When Ga2 Ni1 Zn8 (C2/m, no. 12) is calculated with r2SCAN, the Ga 4p orbital occupancy per atom is 3.3 and the occupied Ga 4p band center relative to the Fermi level is -3.85 eV.
When skutterudite SrRu4Sb12 is calculated with r2SCAN, the root-mean-square displacement of Sr along one axis at 0 K is 0.051 Å, the root-mean-square displacement of Ru along one axis at 0 K is 0.033 Å and the root-mean-square displacement of Sb along one axis at 0 K is 0.035 Å.
When Al3 Ca3 Ge2 Mg1 (P-62m, no. 189) is calculated with r2SCAN, the interband contribution to ε2 at 3 eV is 15 and the interband contribution to ε2 at 5 eV is 4.6.
We ran r2SCAN on Mn2 Nb3 V1 (P4/mmm, no. 123) and found that its atomic volume is 14.7 Å³/atom.
When TiIrCo2 (P4/mmm) (on the lattice of TiIrPt2) is calculated with r2SCAN (remark: doubtful), the ħω_p,c is 4.434 eV, the direction-averaged resistivity scaling figure of merit (ρ0λ) is 13.00 10⁻¹⁶ Ω m², the ρλ figure of merit for basal-plane transport is 15.76 10⁻¹⁶ Ω m² and the c-axis resistivity–mean free path product is 9.620 10⁻¹⁶ Ω m².
We ran r2SCAN+U+rVV10 on NaTlMnBr6 (P312) and found that its energy separation to the next valence band of the same spin is 0.07 eV.
We ran r2SCAN on the 193Ir nuclear gamma resonance (NGR) spectrum of Ir1 La2 O2 P2 Pd1 (P-4m2, no. 115) and found that its isomer shift at Ir nuclei with respect to a metallic Ir absorber is -0.20 mm/s.
When F12 Fe1 Mn3 Pb2 (C2, no. 5) is calculated with PBEsol+DMFT, the maximum dynamically screened moment of a d shell in the paramagnetic state is 4.914 μB and the maximum instantaneous local moment of a d shell is 4.922 μB.
We ran r2SCAN on bertrandite (Be4Si2O7(OH)2) and found that its atomic volume is 8.9 Å³/atom. When Be4Si2O7(OH)2 (Cmc21) is measured, the volume is 8.94 Å³/atom (diffraction).
We ran HSE06+D3(BJ) on Pt3 S3 Se5 Zr1 (Pm, no. 6) and found that its calculated smallest direct gap is 0.830 eV and its hole eff. mass (directional harmonic avg.) is 0.546 mₑ.
We ran r2SCAN on Co11 Ti1 Y1 (Imm2, no. 44) and found that its nearest-neighbour spacing d(Co–Co) is 2.29 Å, its Ti–Co nearest-neighbor distance is 2.34 Å and its Y–Co nearest-neighbor distance is 2.88 Å.
When Sc2InAl (I4/mmm) is calculated with r2SCAN, the Al 3p orbital occupancy per atom is 2.4 and the occupied Al 3p band center relative to the Fermi level is -2.49 eV.
We ran r2SCAN+rVV10 on Li3 Rb1 Te2 (C2/m, no. 12) and found that its conduction-band effective mass is 1.60 mₑ.
When Al5 Ga7 (C2/m, no. 12) is calculated with r2SCAN, the absorption cross section per unit volume of a small sphere in water from 400 to 700 nm is 1.4 μm²/μm³ and the absorption cross section per unit volume of a small sphere in water from 700 to 1350 nm is 0.37 μm²/μm³.
We ran a search for surface states (r2SCAN) on Cd5 S4 Te1 (I-4m2, no. 119) (remark: may differ on a face or cut of like energy) and found that its semilocal-DFT surface bandgap is 0.73 eV.
We ran r2SCAN+rVV10 on Al1 Ge1 P1 Sr2 (P2_1/m, no. 11) and found that its incompressibility is 39 GPa.